isoferroplatinum (FePt3)
functional: BLYP
Fe spin magnetic moment m_s: 3.31 μB
Pt spin magnetic moment m_s: 0.00 μB
expt.: ordered moment = 3.3 μB (for Fe, neutron diffraction)

hexagonal Fe2P
functional: r2SCAN+rVV10
Fe spin magnetic moment m_s: 2.44 μB
expt.: ordered moment = 0.92 μB (single crystal, for Fe, 77 K, polarized neutron diffraction at liquid-nitrogen temperature)

Fe2(SeO3)3 (P6_3/m, #176)
functional: PBE+D3
remark: D3 may have made this false
Fe spin magnetic moment m_s: 3.64 μB

rock-salt FeO
functional: r2SCAN+rVV10
Fe spin magnetic moment m_s: 3.46 μB
expt.: ordered moment = 4.03 μB (for Fe, for the composition Fe₀.₉₉O, at 8 K, by neutron diffraction, on a powder)

FeAl2O4 (Fd-3m, #227)
functional: rev-vdW-DF2
Fe spin magnetic moment m_s: 3.14 μB

TbFeO3 (Pnma, #62)
functional: PBE+U
remark: 4f moments left out
Fe spin magnetic moment m_s: 3.83 μB
expt.: ordered moment = 4.8 μB (for Fe, 97 K)